{"compound": "RbC6HO4Cl2·2H2O", "space_group": "P2_1/c, monoclinic", "method": "r²SCAN+rVV10", "convex hull distance ΔE_hull [meV/atom]": 229, "E_coh [eV per atom]": 4.74, "volumetric mass density [g/cc]": 2.33}
{"compound": "scandium bismuth nitride Sc3BiN", "space_group": "Pm-3m, cubic", "method": "MN15-L", "average DOS within approximately ±0.2 eV of the Fermi level [states/eV per atom]": 0.785}
{"compound": "Ni2SnSb", "space_group": "P-6m2", "system": "+2.4% biaxial strain in the (0001) plane", "method": "AM05", "V/N [Å³ per atom]": 17}
{"compound": "ε-Co", "space_group": "P4_132, cubic", "system": "-1.5% isotropic strain within the (110) plane", "measured": "unstrained Co (phase not stated): band gap = 0 eV (a metal, no gap)", "method": "HSE", "calculated Eg [eV]": 0.0}
{"compound": "SiO2(101) [P4_12_12] on a palmierite-type Ba3P2O8(0001) substrate", "method": "r²SCAN+rVV10 with HSE06 band edges", "VBO (SiO2 relative to Ba3P2O8) [eV]": -3.46, "CBO (SiO2 relative to Ba3P2O8) [eV]": -2.96}
{"compound": "copper mercury zinc bromide CuHgZnBr5", "space_group": "C222, orthorhombic", "method": "r²SCAN+rVV10", "V/N [Å³ per atom]": 28}
{"compound": "PtCd2Ga intermetallic", "space_group": "P6_3/mmc, hexagonal", "method": "r²SCAN", "free-carrier plasma energy without interband screening [eV]": 5.97, "smallest principal value of unscreened ħω_p [eV]": 2.99, "energy of the lowest plasmon mode [eV]": 12.12, "solar absorptance at zero transmittance [%]": 39, "visible transmittance T_vis at a film thickness of 10 nm [%]": 17, "spectral width of the indefinite-permittivity range [eV]": 0.44}
{"compound": "Y3AgAl2 intermetallic", "space_group": "P4/mmm, tetragonal", "method": "r²SCAN", "heat of formation [eV per atom]": -0.4}
{"compound": "yttrium scandium sulfide YSc2S2", "space_group": "R-3m, rhombohedral", "method": "r²SCAN", "Y-4d N(EF) per eV per Y atom": 0.44, "Sc-3d N(EF) per eV per Sc atom": 1.40, "S-3p N(EF) per eV per S atom": 0.075}
{"compound": "Sc3Ni11Si4", "space_group": "P63/mmc", "method": "r²SCAN", "spectral width of the indefinite-permittivity range [eV]": 0.00, "average interband ε₂ between 800 and 2500 nm": 55}
{"compound": "platinum selenide PtSe2", "space_group": "R-3m, rhombohedral", "method": "HSE", "calculated Eg (monolayer) [eV]": 1.93}
{"compound": "ordered GeS0.8Se0.2", "space_group": "R-3m, rhombohedral", "method": "N12", "V/N [Å³ per atom]": 20}
{"compound": "NiAuAgIn intermetallic", "space_group": "I-4m2, tetragonal", "method": "GGA-PBEsol", "calculated Eg [eV]": 0.0}
{"compound": "4H-SiC", "space_group": "P63mc", "system": "+1% biaxial strain in the (10-10) plane", "measured": "unstrained SiC (3C (zinc blende), F-43m): highest zone-centre phonon = 797.5 cm⁻¹ (292 K, FTIR reflectance)", "method": "r²SCAN", "remark": "without LO-TO splitting", "highest optical phonon frequency at Γ [cm-1]": 907}
{"compound": "Pb6SnSTe6", "space_group": "R3m, rhombohedral", "method": "r²SCAN", "volumetric mass density [g/cc]": 7.708, "nearest-neighbor distance averaged over all atoms [Å]": 3.192, "lattice parameter along the a axis [Å]": 4.547, "unit cell dimension c [Å]": 77.94, "⟨d⟩ from the Sn site to its 6 NNs [Å]": 3.189}
{"compound": "(NH4)2SO3·H2O", "space_group": "P21/c", "method": "r²SCAN+rVV10", "electron occupation of the 2p subshell per oxygen atom": 5.0, "occupied O 2p band center relative to the valence band maximum [eV]": -3.32}